Simulation summary

With PBEsol, we obtain for ZrLaGe [P4/nmm] a density of states N(E) averaged over approximately E_F ± 0.2 eV of 1.348 states/eV per atom, an elastic modulus C11 of 98.96 GPa, an elastic modulus C12 of 60.53 GPa, an elastic modulus C13 of 48.87 GPa, an elastic modulus C33 of 97.53 GPa and an elastic modulus C44 of -4.93 GPa.
Calculations on the (10-10) Ta7Cu3O19 surface [P6_3/m] (top layer half a layer of O, then 3 O, from the bulk band edges) with r2SCAN yield a surface ionization potential (IP) of 5.64 eV.
With r2SCAN+rVV10, we obtain for KReH2Br8 [P-1] a size of the spin moment per rhenium atom with spin-orbit interaction included of 1.33 μB and a net spin moment with SOC of 1.94 μB per formula unit.
Calculations on ZrCuRbS3 [Cmcm] with optB86b-vdW yield a calculated smallest direct band-gap energy E_g,dir of 0.62 eV. In experiments on it, the band gap is 1.44 eV (diffuse reflectance).
With HSE06, we obtain for Hf4Co4Si7 [I4/mmm] a calculated E_gap of 0.00 eV.
With r2SCAN+rVV10, we obtain for PaIn2SrI8 [P2/m] a convex hull distance ΔE_hull of 71 meV per atom, a cohesive energy E_c of 3.22 eV per atom, a theoretical density of 4.71 g/cm3 and a formation enthalpy with spin-orbit coupling of -1.059 eV per atom.
With r2SCAN+rVV10, we obtain for Ba2GeAs2 [P2_1/c] (at 600 K) a lattice thermal conductivity along the a axis within a single 100 nm grain of 0.73 W/(m·K), a b-axis lattice thermal conductivity of a single 100 nm grain of 0.81 W/(m·K) and a κ_L along c in a single 100 nm grain of 0.79 W/(m·K).
Calculations on Zn3Cs2Se4 [Ibam] (temperature: 900, bands: hse06, carriers: electrons, doping: 19) with AMSET without the carriers' screening of phonons (r2SCAN's bands fitted to HSE06's, with spin-orbit coupling) yield an n-type carrier mobility at 900 K computed with AMSET of 20 cm² V⁻¹ s⁻¹, an electron drift mobility along the second-best axis at T = 900 K from AMSET of 20 cm² V⁻¹ s⁻¹, a fraction of electron scattering due to polar phonons in the pure crystal at 900 K of 97 %, an intrinsic electron–polar-phonon scattering rate at 900 K of 346.6 per ps, an electron mobility at n = 10¹⁹ cm⁻³ and 900 K (AMSET) of 19 cm² V⁻¹ s⁻¹ and a σ (AMSET, n_e = 10¹⁹ cm⁻³, T = 900 K) of 31 S/cm.
Calculations on ordered MgSiP0.5Sb0.5As [C2] (+1.5% biaxial strain in the (001) plane) with PBEsol yield a lowest zone-center optical phonon frequency (negative if imaginary) of 68.64 1/cm.
With PBEsol, we obtain for NiBaBr6 [R-3m] (remark: without LO-TO splitting) a top zone-centre optical mode of 257 1/cm.
With PBEsol, we obtain for white tin (Sn) (+2% biaxial strain in the (110) plane) a volume of 27.5 Å³ per atom. Experiment gives unstrained Sn (I41/amd) a volume of 27.05 Å³/atom (diffraction).
Calculations on TlI [Cmcm] with r2SCAN+rVV10 yield a C11 of 28.8 GPa, a C12 of 8.0 GPa, a C13 of 21.1 GPa, a C22 of 37.5 GPa, a C23 of 9.5 GPa and a C33 of 26.6 GPa.